DFT results

| compound | space group | case | functional | result | expt. |
|---|---|---|---|---|---|
| fluorite-type cobalt disilicide | - | [001] axis strained uniaxially by -3% | optB88-vdW | V/N 12.8 Å³/atom | unstrained CoSi2 (Fm-3m): volume = 12.87 Å³/atom (diffraction) |
| RhNbTe2 | Cmce | - | r2SCAN+rVV10 | ρ 7.83 g/cm^3; formation energy with respect to competing phases 57 meV per atom; cohesive energy per atom 4.89 eV/atom; Fermi-level density of states 0.65 per eV per atom | - |
| LiCaCd2 | Fm-3m | - | PBEsol | ρ 4.90 g/cm^3; Fermi-level density of states 0.62 per eV per atom | - |
| ordered ZnTe₀.₅S₀.₅ | P-4m2 | - | PET-OMAD-S (machine-learned potential) | V/N 23.4 Å³/atom | - |
| Ho₂MgSi₂ | P4/mbm | - | PBEsol | PBEsol band gap excluding f states (at the Hubbard-I valence) 0.0 eV | - |
| K₄Po₃ | R-3m | - | r2SCAN+rVV10 | net magnetic moment μ 0.00 μ_B/atom | - |
| fluorite-type AuGa₂ | - | - | PBE | elastic stiffness coefficient c44 21.59 GPa; VRH Poisson's ratio 0.391; isotropic aggregate VP 3.085 km s⁻¹; transverse elastic wave velocity in the polycrystal 1.304 km s⁻¹; ΘD (elastic) 161.7 K | Debye temperature = 140 K (from 197Au recoil-free fraction, Mössbauer recoil-free fraction) |
| carbon (C) | R-3m | 2D sheet, 3-layer slab | optB88-vdW | cleavage energy 0.48 J/m² | - |
| CdTh(PO₄)₂ | Pc | - | r2SCAN | calculated bandgap energy 4.40 eV | - |
| PtGeSe | R3 | - | r2SCAN+rVV10 | enthalpy of formation -0.62 eV/atom | - |
| InBN₂ | P-4m2 | ε_biax = -1% in the (001) plane | r2SCAN | ΔE vs. the undeformed cell 2.470 meV per atom; mean in-plane stress (negative in compression) -3.831 GPa | - |
| LaGe₅ | Immm | - | r2SCAN | V/N 21.2 Å³/atom | - |